Crystal, Space group, expt., Theory, Aggregate compressional wave velocity VP [km s⁻¹], Transverse wave speed cT in a polycrystalline solid [km s⁻¹], Debye temperature from elastic constants [K]
B2 YZn, "Pm-3m, no. 221", "Debye temperature = 306.8 K (single crystal, from elastic constants, single-crystal elastic constants)", PBEsol, 4.396, 2.445, 290.1